Computed values

YPd2Ga3 (Cmcm)
functional: r2SCAN
D(EF): 0.51 per eV per atom

MnGaSn (I4/mmm, No. 139)
functional: r2SCAN
ΔHf: -0.08 eV atom⁻¹

Hf2WPd (P4/mmm, No. 123), uniaxial strain ∥ [110]: +4.5%
functional: r2SCAN
DOS within ~0.2 eV of EF: 0.699 states/eV per atom
average Fermi velocity: 4.243 10⁵ m/s
strain energy: 20.08 meV atom⁻¹
uniaxial tensile stress (negative in compression): 7.787 GPa

oxygen (I4/mmm, No. 139), at 4 GPa
functional: optB88-vdW
volume per atom: 9.7 Å3/atom

Y2Si4CN6 (P21/c, No. 14), at 600 kelvin
functional: r2SCAN
median mean free path (MFP) of heat-conducting phonons: 1.9 nm
median velocity of the phonons responsible for heat conduction: 2.4 km s⁻¹
median lifetime of heat-carrying phonons: 0.91 ps

Mn2Pd5Au5 (C2/m, No. 12)
functional: r2SCAN
local magnetic moment on Mn: 4.27 μB

Nb2VTe4 (C2/m, No. 12)
functional: r2SCAN
second-order elastic constant C46: 8.1 GPa

copper chromium disulfide (P63mc, No. 186)
functional: HSE06
volume per atom: 16.6 Å3/atom
measured: CuCrS2 (R3m): volume = 16.20 Å³/atom (4 K, diffraction)

Y4GaPS2 (P2/m)
functional: HSE06
volume per atom: 22.7 Å3/atom

HfMn3Pt12 (P4/mmm, No. 123)
functional: r2SCAN
Mn–Pt nearest-neighbor distance: 2.75 angstrom
distance between nearest platinum atoms: 2.76 angstrom
Hf–Pt nearest-neighbor distance: 2.79 angstrom

AuCoF6, Ni(Co) center in a sheet, substitution level 1/4
functional: HSEsol
calculated largest eigenvalue gap in the neighborhood of the Fermi level: 3.396 eV
calculated highest occupied to lowest unoccupied eigenvalue gap: 3.396 eV
cell spin magnetic moment: 13 μB
largest single-site spin moment (m_max): 3.125 μB

Li2RuO3 (C2/c)
functional: r2SCAN
net magnetization: 0.00 Bohr magnetons per atom

Cs3K2NpF9 (P-3m1, No. 164)
functional: r2SCAN+U
energy above the hull (EAH): 35 meV atom⁻¹
D_calc: 4.25 g/cc

η-Mo4Co2C
functional: r2SCAN with spin–orbit coupling
spin-only magnetisation: 0.24 T

Pn-3m SiC2N4(110) grown on I-42d CuGaSe2(110)
functional: r2SCAN+rVV10
work of separation per unit area: 0.377 J/m2
shortest film–substrate distance: 1.86 angstrom
interface dipole Δ: -0.566 eV

CsPmIn2Br6 (R3, No. 146)
functional: r2SCAN+rVV10
CBM effective mass: 1.80 m₀